Computed values

Compound	Space group	Case	observed	Theory	Remark	Result
monoclinic ScMo2O7F	P2/c, #13	at 600 K	-	DFT (r2SCAN)	-	phonon frequency at 50% of cumulative κ_lat (grain size 100 nm) 106 cm^-1; phonon frequency at 90% of cumulative κ_lat (grain size 100 nm) 634 cm^-1
monoclinic KEuSiS4	P2_1/m, #11	-	-	DFT (r2SCAN)	-	saturation magnetization 0.40 T; spin polarization at the Fermi level 89 %
low quartz (silicon(IV) oxide)	-	F–F complex (F_i–F_i)	-	hybrid DFT (HSE06)	the host may rearrange around F_i–F_i(0)	total magnetisation (charge state 0) 0 Bohr magnetons
orthorhombic NiCu5Al6	Cmmm, #65	-	-	DFT (r2SCAN)	-	number of 3d electrons per nickel atom in filled states 9.0; Ni 3d-band center vs. E_F (occupied states) -2.82 eV; number of 3d electrons per copper atom in filled states 9.7; Cu 3d-band center vs. E_F (occupied states) -4.67 eV; number of 3p electrons per aluminum atom in filled states 2.5; Al 3p-band center vs. E_F (occupied states) -4.96 eV
ErCu6O8Cl	Fm-3m	-	-	r2SCAN+U	-	K_0 156 GPa
triclinic C17H14Cu2I2NP	P-1, #2	-	-	r2SCAN+rVV10	-	stiffness coefficient c11 11.5 GPa; stiffness coefficient c12 9.6 GPa; stiffness coefficient c13 6.0 GPa; stiffness coefficient c22 18.8 GPa; stiffness coefficient c23 10.0 GPa; stiffness coefficient c33 17.0 GPa
amorphous Hf73Al27 oxynitride with 17% N	-	-	-	r2SCAN+rVV10	a learned potential made the glass	volumetric mass density 8.49 g cm⁻³
tetragonal CsK2TeH	P4/mmm, #123	-	-	DFT (LDA)	-	cell volume per atom 31.2 Å^3/atom
KZnGaAl2P4	P3m1	-	-	DFT (PBEsol)	-	K_0 59 GPa
non-crystalline La18.18Si18.18O63.64	-	C-on-O substitution (C_O), mean over sites	-	hybrid DFT (HSE06)	this method failed its lab check; a learned potential made the glass	effective correlation energy U for charge state +1 0.59 eV; effective correlation energy U for charge state 0 0.27 eV; effective correlation energy U for charge state -1 0.37 eV
trigonal HfTiN	P3m1, #156	-	-	DFT (PBEsol)	-	cell volume per atom 13.7 Å^3/atom
CaLa2Ag6	P6/mmm	-	-	DFT (PBEsol)	-	cell volume per atom 23.1 Å^3/atom
orthorhombic bismuth vanadium tetraoxide	Pbcn, #60	-	volume 13.51 Å³/atom (diffraction)	r2SCAN+rVV10	-	cell volume per atom 13.1 Å^3/atom
rhombohedral Bi2TeSe2	R3m, #160	holes	-	r2SCAN with spin–orbit coupling	The undoped crystal's own electrons and holes change the coefficient by 10 μV/K or more up to 10¹⁸ per cm³ at 300 K, up to 10¹⁹ at 600 K and up to 10²⁰ at 900 K, and the second set's often at heavier doping and lower temperature too. Those values, of which some even have their sign reversed, hang on the gap, and on giving electrons and holes the same relaxation time. r2SCAN usually makes a gap too narrow. HSE06 gives these bands a gap of 0.05 eV	thermoelectric power (TEP) at 600 K with doping of 1e+19 per cubic centimetre 135 μV K⁻¹; thermoelectric power (TEP) at 600 K with doping of 1e+20 per cubic centimetre 213 μV K⁻¹; thermoelectric power (TEP) at 600 K with doping of 1e+21 per cubic centimetre 88 μV K⁻¹
rhombohedral Cd3ZnSe4	R3m, #160	-	-	PET-MAD-S 1.6 (machine-learned potential)	-	modulus of rigidity (Hill average) 17.65 GPa; aggregate Young's modulus Y (VRH) 47.43 GPa; elastic stiffness c11 76.60 GPa; elastic stiffness c12 37.29 GPa; elastic stiffness c13 34.69 GPa; elastic stiffness c33 89.41 GPa
orthorhombic Ca3SeC3	Cmmm, #65	-	-	hybrid DFT (HSE06)	-	E_form -0.63 eV per atom